Fe2WO6 (space group Pbcn), pH: 7; a Pourbaix diagram (r²SCAN, with tabulated energies of ions and oxides); ΔG_pbx (pH 7, 1.23 V): 0.05 eV/atom; atomic fraction lost to dissolution or gas evolution at pH 7 and 1.23 V (excluding O and H): 33 %; volume of oxygen-bearing solid decomposition products relative to the original volume at 1.23 V and pH 7: 0.5